1. Ba2TaO4 (space group I4/mmm): GGA-PBEsol (remark: without LO-TO splitting) highest optical phonon frequency at Γ 551 cm-1
2. CH4N3Rb (space group Pnma, no. 62): r2SCAN+rVV10 (remark: without LO-TO splitting) highest optical phonon frequency at Γ 3463 cm-1
3. Ba2N2Br (space group C2/c), -0.8% uniaxial strain along [100]: PET-MAD-S 1.6 (machine-learned potential) (remark: without LO-TO splitting) highest optical phonon frequency at Γ 1349 cm-1
4. aluminum lead bromide Al2PbBr6 (space group R3, no. 146): PET-OMat-S+D3(BJ) (machine-learned potential) (remark: without LO-TO splitting) highest optical phonon frequency at Γ 463 cm-1
5. Zn8S6TeSe (space group Pm, no. 6): MACE-MPA-0 (machine-learned potential) (remark: without LO-TO splitting) highest optical phonon frequency at Γ 293 cm-1
6. InTaO4 (space group Cmmm): HSE (remark: without LO-TO splitting) highest optical phonon frequency at Γ 822 cm-1 [expt.: InTaO4 (P2/c): highest zone-centre phonon = 829 cm⁻¹ (powder, Raman scattering)]
7. TiBC (space group P6_3/mmc, no. 194): PET-OMat-S (machine-learned potential) (remark: without LO-TO splitting) highest optical phonon frequency at Γ 950 cm-1
8. intermetallic AuIn (space group Pnma, no. 62): r²SCAN (remark: without LO-TO splitting) highest optical phonon frequency at Γ 142 cm-1
9. terbium platinum silicide TbPt2Si2 (space group I4/mmm, no. 139): r²SCAN (remark: without LO-TO splitting) highest optical phonon frequency at Γ 444 cm-1
10. lithium rubidium mercury telluride LiRbHgTe (space group F-43m, no. 216): SevenNet-0+D3(BJ) (machine-learned potential) (remark: without LO-TO splitting) highest optical phonon frequency at Γ 116 cm-1
11. sodium chromium bromide Na3CrBr6 (space group P-31c, no. 163), same cell size and shape as Na3CrCl6: GGA-PBEsol (remark: without LO-TO splitting) highest optical phonon frequency at Γ 302 cm-1
12. Rb2B12H12 (space group Fm-3, no. 202): r²SCAN (remark: without LO-TO splitting) highest optical phonon frequency at Γ 2595 cm-1